Calculations on TlHgPuBr6 in P-31c, no. 163 with r2SCAN+U yield an E_f of -1.3 eV/atom.
Calculations on CaLa2Al2 in Cmmm, no. 65 with rVV10 (remark: doubtful: it includes the strain energy of another functional's geometry) yield an E_f of -0.2 eV/atom.
Calculations on KMgCl3·6H2O in C2/c, no. 15 with DFT-r2SCAN yield an E_f of -1.3 eV/atom. Experimentally, KMgCl3(H2O)6 (orthorhombic, Pnna) has a formation enthalpy of -2945 kJ/mol.
Calculations on LaBiSbO6 in P-1 with r2SCAN+rVV10 yield an E_f of -2.0 eV/atom.
Calculations on BaLaCuTe2Se in Cmcm, no. 63 with r2SCAN+rVV10 yield an E_f of -1.6 eV/atom.
With HSE06+D3, we obtain for CsCu2I3 in Cmcm an E_f of -0.8 eV/atom.
With DFT-r2SCAN, we obtain for CaB2S4 in I4/m, no. 87 an E_f of -1.0 eV/atom.
With SevenNet-l3i5 (machine-learned potential), we obtain for Ba2SiSe5 in Cm, no. 8 an E_f of -1.2 eV/atom.
Calculations on CaMg3O4 in Cmmm, no. 65 with DFT-r2SCAN yield an E_f of -2.9 eV/atom.
Calculations on TaAu3 in P4/mmm, no. 123 with DFT-r2SCAN yield an E_f of -0.1 eV/atom.
With PET-OMAD-S (machine-learned potential), we obtain for Ta3NbAs4 in C2 an E_f of -0.6 eV/atom.
Calculations on Ba4SbO6 in R-3c, no. 167 with DFT-r2SCAN yield an E_f of -2.5 eV/atom.
With optB86b-vdW, we obtain for NbIrSn in F-43m an E_f of -0.5 eV/atom.
With DFT-PBE, we obtain for GaV4S8 in F-43m an E_f of -0.9 eV/atom.
With DFT-r2SCAN, we obtain for Mg8PdCu2 in C2/m, no. 12 an E_f of -0.2 eV/atom.
Calculations on Sr2Cr2OSe2F2 in I4/mmm, no. 139 with DFT-r2SCAN yield an E_f of -2.5 eV/atom.
Calculations on Sn2CdTeS2 in Cmcm, no. 63 with PET-OMat-S (machine-learned potential) yield an E_f of -0.3 eV/atom.
Calculations on RbMo3Se3 in P63/m with DFT-r2SCAN yield an E_f of -0.9 eV/atom.
With DFT-r2SCAN, we obtain for TaRh3Ga2 in P4/mmm an E_f of -0.7 eV/atom.
With DFT-r2SCAN, we obtain for cubic perovskite KTaO3 an E_f of -2.9 eV/atom. In the lab, it shows a formation enthalpy of -1408 kJ/mol, or -2.919 eV/atom (perovskite, powder, calorimetry).
With DFT-HSE06, we obtain for LaBi3Te6 in R3m, no. 160 an E_f of -0.6 eV/atom.
Calculations on Fr2ReI6 in Fm-3m, no. 225 with r2SCAN+rVV10 yield an E_f of -0.9 eV/atom.
Calculations on Pr5Co2B6 in R-3m, no. 166 with DFT-r2SCAN yield an E_f of -0.4 eV/atom.
Calculations on fcc YH2 with DFT-PBE yield an E_f of -0.7 eV/atom. Experiment gives it a formation enthalpy of -226 kJ/mol (from hydrogen-saturated metal and H2 gas, van't Hoff plot).